DFT results

ML GaTe contacted by Nb2CS2 by r²SCAN+rVV10 => unrelaxed work of separation W_sep 0.272 J/m2, height of the monolayer above the substrate surface 3.45 Å, work function Φ of the contact 5.94 eV, change in vacuum level upon adsorption of the 2D material -0.678 eV
CoRh2Pd (I-4m2) by DFT (LDA) => net magnetic moment μ 0.62 μB/atom
scandium tungsten oxide Sc2WO6 (P4_2/mnm), scandium-site zirconium (Zr_{Sc}) by r²SCAN with HSE06 band edges (remark: further charges may be stable) => emission FWHM at 300 K for hole capture in charge state 0 0.67 eV
SnCu4SiS6 (Cm) by DFT-r2SCAN => calculated minimum direct energy gap 0.600 eV; vs lab value: Cu2Sn0.5Si0.5S3 (alloy, Cc): band gap 1.4 eV